Mg2ZnCl6 (I-42d)
functional: a hybrid's calculation of manganese's light (HSE06 ΔSCF on r²SCAN+U's structure, scaled to measurement)
Mn²⁺ photoluminescence (PL) energy: 2.30 eV

Li2MgGeO4 (Pnma)
functional: a hybrid's calculation of manganese's light (HSE06 ΔSCF on r²SCAN+U's structure, scaled to measurement)
Mn²⁺ photoluminescence (PL) energy: 2.31 eV